Computed values

We ran r2SCAN+rVV10 on Fe3Ge (Fm-3m) (under uniaxial strain of +1.2% in the [111] direction) and found that its mean atomic volume is 11.8 Å³ per atom. Measurements on unstrained Fe3Ge (P63/mmc) find a volume of 12.21 Å³/atom (diffraction).

When the (010) surface of VSiO3 (C2/c) is calculated with r2SCAN+U, the surface energy σ is 1.35 J m-2.

We ran r2SCAN+DMFT at 600 K with a fixed double counting on Co3MoN4 (R3m) and found that its percentage of magnetic-ion-derived states at the poorer edge of the DMFT gap Eg, reported as 0 if Eg is zero or set by a wide band is 0.00 %.

We ran r2SCAN+rVV10 on SnPb3Br8 (R-3m) and found that its closest Sn–Br contact distance is 3.00 Å and its closest Pb–Br contact distance is 3.03 Å.

When PtNa2TeO6 (P-31c) is calculated with r2SCAN shifted to the HSE06 gap, the ordinary index no at 589 nm (E ⊥ c) is 2.12 and the refractive index for 589 nm light polarised parallel to the c-axis is 1.91.

When K2CsAsO4 (I-42m) is calculated with LDA, the bulk modulus K is 43 GPa.

We ran r2SCAN+rVV10 on CdHgSeS (R3m) and found that its 5d-projected electron count per Hg site in the occupied bands is 10, its occupied Hg 5d band center relative to the valence band maximum is -6.53 eV, its 4d-projected electron count per Cd site in the occupied bands is 10, its occupied Cd 4d band center relative to the valence band maximum is -8.26 eV, its 4p-projected electron count per Se site in the occupied bands is 5.0 and its occupied Se 4p band center relative to the valence band maximum is -2.38 eV.

When Li2Tl3Br5 (Immm) is calculated with r2SCAN+rVV10, the n-type DOS effective mass is 1.3 m₀, the NC (300 K) is 3.7e+19 cm^-3, the energy distance from the lowest conduction band to the next is 0.07 eV, the hole effective mass mh* is 0.78 m₀, the mh* (DOS) is 1.5 m₀ and the effective DOS Nv (T = 300 K) is 4.4e+19 cm^-3.

We ran r2SCAN+rVV10 on a tetragonal TiAl3(101)/trigonal Ge2As2Te5(0001) stack and found that its minimum interfacial distance is 2.67 Å and its dipole potential step across the interface is 0.13 eV.

When Cmcm NbB(010) on I4/mmm Ba2ZrS4(001) is calculated with r2SCAN+rVV10 (remark: this method failed a lab check: work of separation), the W_sep is 1.51 J m-2.

We ran r²SCAN on InCo2Y (Pmma) and found that its normalized volume derivative of the magnetic moment, (V/M)(dM/dV) is 0.53 and its modulus of hydrostatic compression is 95.8 GPa.

When SnCs2IBr3 (I4mm) is calculated with r2SCAN+rVV10, the Vzz at the Sn nucleus is -0.82 ×10²¹ V/m², the EFG asymmetry parameter η at the Sn site is 0.00, the Vzz at the I nucleus is 13.6 ×10²¹ V/m², the EFG asymmetry parameter η at the I site is 0.00, the I quadrupolar coupling magnitude is 226 MHz and the highest pure quadrupole resonance frequency of iodine is 67.7 MHz.

When I-42d MgGeP2(110) on Fd-3m Si(111) is calculated with r2SCAN+rVV10, the minimum interfacial distance is 2.23 Å.

When Hf4N4At3Br (Fmm2) is calculated with vdW-DF2, the formation energy is -1.60 eV/atom.

We ran HSE on low-temperature argyrodite Cu8GeS6 and found that its formation energy is -0.33 eV/atom. Experiment gives Cu8GeS6 (Pmn21) a formation enthalpy of -433.2 kJ/mol (EMF with Cu4RbCl3I2 solid electrolyte).

We ran r2SCAN+SOC on electrons as charge carriers in NiK2As2 (Cmcm) (remark: The undoped crystal's own electrons and holes change the coefficient by 10 μV/K or more up to 10¹⁸ per cm³ at 300 K, up to 10¹⁹ at 600 K and up to 10²⁰ at 900 K, and the second set's often at heavier doping and lower temperature too. Those values hang on the gap, and on giving electrons and holes the same relaxation time. r2SCAN usually makes a gap too narrow. HSE06 gives these bands a gap of 1.41 eV) and found that its thermopower at 300 K for a doping level of 1e+18 cm⁻³ is -506 μV K⁻¹, its thermopower at 300 K for a doping level of 1e+19 cm⁻³ is -319 μV K⁻¹, its thermopower at 300 K for a doping level of 1e+20 cm⁻³ is -139 μV K⁻¹ and its thermopower at 300 K for a doping level of 1e+21 cm⁻³ is -65 μV K⁻¹.

We ran r2SCAN+rVV10 on DyKSiSe4 (P21) and found that its mean Bader atomic volume of potassium is 22.0 Å³, its mean Bader atomic volume of dysprosium is 16.7 Å³, its mean Bader atomic volume of silicon is 7.7 Å³ and its mean Bader atomic volume of selenium is 36.1 Å³.

We ran r²SCAN on GaAgCd2Te4 (I-42m) and found that its bulk modulus K is 43 GPa.

We ran r²SCAN on BiGa2Y5 (I4/mcm) and found that its volume-normalized absorption cross section of a small nanosphere in water (400–700 nm) is 19 μm²/μm³ and its volume-normalized absorption cross section of a small nanosphere in water (700–1350 nm) is 5.9 μm²/μm³.

We ran r²SCAN on Ga3ZnCa (I4mm) and found that its reflectance trough wavelength is 460 nm and its reflectivity at the dip is 58 %.

We ran r2SCAN0 on zirconium triselenide (ZrSe3) (P21/m) and found that its formation energy is -1.33 eV/atom.

We ran r2SCAN+rVV10 with HSE06 band edges on a hexagonal NbAu2(11-20)/cubic BaSnO3(100) stack (remark: this method failed a lab check: a barrier's change between two metals on one substrate) and found that its barrier height ΦBn is -0.0969 eV and its barrier height ΦBp is 2.68 eV.

When Nb6AlSn (Pm-3) is calculated with r²SCAN, the normalized volume derivative of the magnetic moment, (V/M)(dM/dV) is 6.69 and the modulus of hydrostatic compression is 167 GPa.

When Sr2BaS3 (P-3m1) (temp. 300 K) is calculated with r2SCAN+rVV10, the phonon frequency below which 50% of the heat is carried is 51 cm-1 and the phonon frequency below which 90% of the heat is carried is 122 cm-1.